Calculated properties

Crystal, Symmetry, System, Functional, Result, expt.
hexagonal MoTe2, -, uniaxially strained by +0.5% along [11-20], r2SCAN+rVV10, length of lattice vector a 3.547 angstrom; c-axis length 14.19 angstrom; ρ_calc 7.518 g/cc; mean distance to the closest neighbouring atom 2.723 angstrom; shortest Mo–neighbor distance in the first coordination shell 2.723 angstrom; distance from molybdenum to the furthest atom in its first coordination sphere 2.727 angstrom, "unstrained MoTe2 (C7, P63/mmc): a = 3.51, c = 14 Å; unstrained MoTe2 (hexagonal, P63/mmc): density 7.7 g/cm³ (298 K)"
Sc3Pd2Cu, P-3m1, "Hf_Sc (next to 1 Cu and 7 Pd), site fraction 1/18", r²SCAN, length of lattice vector a 4.634 angstrom; c-axis length 11.38 angstrom; average nearest-neighbor distance at the 8-coordinate dopant site 2.788 angstrom; relative change in volume per atom 0.202 %, -
In2GaAlN4, Amm2, -, r²SCAN, length of lattice vector a 3.315 angstrom; lattice constant b 6.632 angstrom; c-axis length 9.514 angstrom, -
WMoO6, R3m, uniaxially strained by +1% along [0001], HSE, length of lattice vector a 5.370 angstrom; c-axis length 13.49 angstrom; ρ_calc 5.558 g/cc; mean distance to the closest neighbouring atom 1.756 angstrom; shortest Mo–neighbor distance in the first coordination shell 1.748 angstrom; distance from molybdenum to the furthest atom in its first coordination sphere 1.748 angstrom, -
YTeF, C2/m, -, HSE, length of lattice vector a 7.184 angstrom; lattice constant b 4.149 angstrom; c-axis length 10.12 angstrom; ρ_calc 5.338 g/cc; mean distance to the closest neighbouring atom 2.708 angstrom; avg. distance from Y to its 6 NNs 2.708 angstrom, -
alpha-CdSO4, Pmn21, -, SCAN, length of lattice vector a 6.562 angstrom; lattice constant b 4.692 angstrom; c-axis length 4.716 angstrom, "a = 6.558, b = 4.698, c = 4.719 Å (diffraction, on the paper's own axes)"
ZrAuCu, P-6m2, "Pd_Au, Pd doping level: 16.7%", r²SCAN, length of lattice vector a 4.457 angstrom; c-axis length 2.938 angstrom; average nearest-neighbor distance at the 11-coordinate dopant site 2.832 angstrom; relative change in volume per atom -0.569 %, -
Ca4TiN4, P-1, -2% uniaxial strain along [001], r²SCAN, length of lattice vector a 6.002 angstrom; lattice constant b 6.068 angstrom; c-axis length 8.795 angstrom; ρ_calc 3.110 g/cc; mean distance to the closest neighbouring atom 2.145 angstrom; shortest Ti–neighbor distance in the first coordination shell 1.933 angstrom, "Ca4TiN4 (P-1): a = 5.976, b = 6.013, c = 8.988 Å (crystal structure determination, on the paper's own axes)"
Zr2N, Pnnm, -, GGA-PBEsol, length of lattice vector a 5.355 angstrom; lattice constant b 5.382 angstrom; c-axis length 3.274 angstrom; ρ_calc 6.915 g/cc; mean distance to the closest neighbouring atom 2.249 angstrom, -
stannite-type Cu2ZnSnS4, -, uniaxially strained by +1.5% along [110], HSE, length of lattice vector a 5.466 angstrom; c-axis length 10.84 angstrom; ρ_calc 4.508 g/cc; mean distance to the closest neighbouring atom 2.343 angstrom; shortest S–neighbor distance in the first coordination shell 2.326 angstrom; distance from sulfur to the furthest atom in its first coordination sphere 2.423 angstrom, "unstrained Cu2ZnSnS4 (I-42m): a = 5.433, c = 10.837 Å (powder X-ray diffraction); unstrained Cu2ZnSnS4 (kesterite, I-42m): density 4.54 g/cm³ (powder, measured density, not X-ray, direct density measurement)"
RaSrSTe, R3m, uniaxially strained by +3% along [0001], r²SCAN, length of lattice vector a 4.644 angstrom; c-axis length 23.95 angstrom; ρ_calc 5.269 g/cc; mean distance to the closest neighbouring atom 3.250 angstrom; shortest Sr–neighbor distance in the first coordination shell 3.170 angstrom; distance from strontium to the furthest atom in its first coordination sphere 3.342 angstrom, -
Hf2Ti2Mn3Ir, Pmmm, -, GGA-PBEsol, length of lattice vector a 3.074 angstrom; lattice constant b 4.342 angstrom; c-axis length 8.675 angstrom; ρ_calc 11.61 g/cc; mean distance to the closest neighbouring atom 2.630 angstrom; shortest Mn–neighbor distance in the first coordination shell 2.588 angstrom, -
Nb4Al2CN, P-3m1, -, r²SCAN, length of lattice vector a 3.044 angstrom; c-axis length 14.19 angstrom, -
PbTi2SnO6, Fm-3m, at 8 GPa, r²SCAN, length of lattice vector a 7.760 angstrom; ρ_calc 7.357 g/cc; mean distance to the closest neighbouring atom 2.101 angstrom, -
fluorite-type AuGa2, -, -, vdW-DF2, length of lattice vector a 6.627 angstrom, a = 6.063 Å (fluorite)
alamosite (PbSiO3), -, -, PBE0, length of lattice vector a 11.345 angstrom; lattice constant b 7.106 angstrom; c-axis length 13.112 angstrom; crystallographic angle β 119.87 degrees, "a = 11.195, b = 7.037 Å (single crystal, single-crystal X-ray diffraction, on the paper's own axes)"
K2NbSnO6, Fm-3m, -, r²SCAN, length of lattice vector a 8.083 angstrom, -
MgPbP2, I-42d, +0.8% uniaxial strain along [001], HSE, length of lattice vector a 5.935 angstrom; c-axis length 11.93 angstrom; ρ_calc 4.639 g/cc; mean distance to the closest neighbouring atom 2.561 angstrom; shortest Pb–neighbor distance in the first coordination shell 2.602 angstrom; distance from lead to the furthest atom in its first coordination sphere 2.602 angstrom, -
Sr(N3)2, Fddd, -, BLYP, length of lattice vector a 6.225 angstrom; lattice constant b 11.733 angstrom; c-axis length 12.386 angstrom, "a = 6.12, b = 11.546, c = 11.826 Å (single crystal, single-crystal X-ray diffraction, on the paper's own axes)"
Ga2AlBSb4, P3m1, -2% (0001) biaxial strain, r²SCAN, length of lattice vector a 4.090 angstrom; c-axis length 14.03 angstrom; ρ_calc 5.426 g/cc; mean distance to the closest neighbouring atom 2.494 angstrom; shortest Ga–neighbor distance in the first coordination shell 2.569 angstrom; distance from gallium to the furthest atom in its first coordination sphere 2.648 angstrom, -
LaCuOS, P4/nmm, -, r²SCAN, length of lattice vector a 3.977 angstrom; c-axis length 8.530 angstrom; ρ_calc 6.167 g/cc; mean distance to the closest neighbouring atom 2.381 angstrom, "a = 3.993, c = 8.553 Å (ZrCuSiAs type), density 6.14 g/cm³ (measured density)"
V3Ni, Pm-3n, "Bi_Ni, site fraction 1/8", r²SCAN, length of lattice vector a 4.688 angstrom; average nearest-neighbor distance at the 12-coordinate dopant site 2.730 angstrom; relative change in volume per atom 3.415 %, -
Pb4SnTe5, I4/mmm, -, HSE, length of lattice vector a 4.588 angstrom; c-axis length 32.44 angstrom; ρ_calc 7.712 g/cc; mean distance to the closest neighbouring atom 3.224 angstrom, -
Ga2Al2PAs3, Amm2, "Sn substituting for Al (next to 2 As and 2 P), 1 in 8", r²SCAN, length of lattice vector a 4.033 angstrom; lattice constant b 7.966 angstrom; c-axis length 11.27 angstrom; average nearest-neighbor distance at the 4-coordinate dopant site 2.623 angstrom; relative change in volume per atom 1.973 %, -
CoCO3, R-3c, -, GGA-PBEsol, length of lattice vector a 4.616 angstrom; c-axis length 14.634 angstrom, a = 4.68 Å (cobaltocalcite)
L12 PdAu3, -, -, MS2, length of lattice vector a 4.022 angstrom, -
Sr2FeCuO4, C2/m, under 4.5 GPa, r²SCAN, length of lattice vector a 15.64 angstrom; lattice constant b 3.492 angstrom; c-axis length 8.269 angstrom; ρ_calc 5.276 g/cc; mean distance to the closest neighbouring atom 1.977 angstrom, -
PtAuGa2, P-3m1, "Si_Ga, Si doping level: 8.33%", r²SCAN, length of lattice vector a 3.877 angstrom; c-axis length 5.423 angstrom; average nearest-neighbor distance at the 6-coordinate dopant site 2.499 angstrom; relative change in volume per atom -1.340 %, -
Mo5Cr, C2/m, uniaxially strained by +1% along [010], r²SCAN, length of lattice vector a 9.797 angstrom; lattice constant b 3.142 angstrom; c-axis length 6.200 angstrom; ρ_calc 9.749 g/cc; mean distance to the closest neighbouring atom 2.674 angstrom; shortest Cr–neighbor distance in the first coordination shell 2.664 angstrom, -
Hf3Nb2N5, C2/m, -, r²SCAN, length of lattice vector a 10.63 angstrom; lattice constant b 3.162 angstrom; c-axis length 7.700 angstrom; ρ_calc 11.68 g/cc; mean distance to the closest neighbouring atom 2.204 angstrom; lattice parameter β (conventional cell) 119.6 degrees, -
L12 Pd3Sn, -, "Y_Sn, site fraction 1/8", r²SCAN, length of lattice vector a 4.015 angstrom; average nearest-neighbor distance at the 12-coordinate dopant site 2.876 angstrom; relative change in volume per atom 0.918 %, -
Mo3Si4C7, R3m, "Sb_Si (site 2 of 4), Sb doping level: 8.33%", r²SCAN, length of lattice vector a 3.120 angstrom; c-axis length 57.79 angstrom; average nearest-neighbor distance at the 4-coordinate dopant site 2.094 angstrom; relative change in volume per atom 2.059 %, -